Simulation summary

| formula | symmetry | case | functional | remark | result | experiment |
|---|---|---|---|---|---|---|
| Y3Ta2N5O2 | I4/mmm | - | HSE06 hybrid DFT | - | calculated Eg 1.29 eV | - |
| LaMg5Sb4 | P-3m1 | - | r²SCAN+rVV10 | - | light transmittance τv of a 10 nm layer 42 %; spectral width of the indefinite-permittivity range 0.27 eV; mean interband ε″ (800–2500 nm) 3.7 | - |
| TlAgBiF6 | Cmmm | - | derived from G₀W₀@HSE06 | - | band gap increase from HSE06 to G0W0 1.60 eV | - |
| MnIn2Se2S2 | R3m | - | r²SCAN with spin–orbit coupling | - | MAE density 0.054 MJ/m³; MAE 0.058 meV per magnetic atom | - |
| Si0.933Ta0.067C | F-43m | random alloy | r2SCAN meta-GGA | - | average nearest-neighbor distance d(Si–C) 1.89 Å; average nearest-neighbor distance d(Ta–C) 2.06 Å | - |
| BaPt2As2 | I4/mmm | P replacing As (P_As), 1 of 10 replaced | HSE06 hybrid DFT | - | electronic density of states near the Fermi level (within about 0.4 eV) 0.379 states/eV per atom | - |
| Ga3AlO6 | Cmc21 | - | r2SCAN meta-GGA | - | calculated Eg 2.81 eV | Al0.5Ga1.5O3 (alloy, monoclinic beta, C2/m): band gap 5.15 eV (film, XPS energy loss onset) |
| Ti2SbS6 | C2/m | - | r²SCAN+rVV10 | - | DOS at EF with SOC 0.23 per eV per atom | - |
| Li4BiGaO6 | C2 | - | r2SCAN meta-GGA | - | n(Bi 6s) per atom summed over filled states 1.0; VBM-referenced center of mass of the occupied Bi 6s partial DOS -8.22 eV; n(Bi 6p) per atom summed over filled states 1.1; VBM-referenced center of mass of the occupied Bi 6p partial DOS -3.64 eV; n(Ga 4s) per atom summed over filled states 0.5; VBM-referenced center of mass of the occupied Ga 4s partial DOS -4.87 eV | - |
| V6FeGe | Pm-3 | - | r2SCAN meta-GGA | - | mean sphere-integrated spin moment per Fe atom 1.79 Bohr magnetons | - |
| Ca2Co | C2/m | - | r²SCAN+rVV10 | - | shear modulus 12.2 GPa; Young's modulus (Y) 30.4 GPa; Poisson's ratio ν 0.25; mass density 2.58 g/cm^3; bulk modulus 18.9 GPa; A^U 1.9 | - |
| amorphous Hf50Si23Lu16Al11 oxide | - | - | r²SCAN+rVV10 | a learned potential made the glass | average BEC of Al 2.88 e; average BEC of Hf 4.68 e; average BEC of Lu 3.66 e; average BEC of O -2.16 e; average BEC of Si 3.45 e | - |
| K2PdH3Cl | Amm2 | - | LMBJ | doubtful | direction-averaged hole mass mh (harmonic mean) 1.681 mₑ | - |
| CrNi2Rh | P4/mmm | - | r2SCAN meta-GGA | - | interband ε2 at 3 eV 18; interband ε2 at 5 eV 5.6 | - |
| KCaMnCl6 | C2/c | - | r²SCAN+U+rVV10 | - | total magnetic moment per atom 0.44 μB/atom | - |
| Ba2ScGeO6 | Fm-3m | - | r2SCAN meta-GGA | - | calculated energy gap for the semiconducting spin direction 5.12 eV | - |